First-principles data

crystal, symmetry, case, theory, result, experimental value
fergusonite LuTaO₄, No. 15, under uniaxial strain of -0.5% in the [001] direction, HSE, theoretical lowest direct band-gap energy E_dir 5.893 eV, -
β-cristobalite SiO₂, No. 122, -, BEEF-vdW, mean atomic volume 15.1 Å³/atom, SiO2 (P3221): volume 12.56 Å³/atom (diffraction)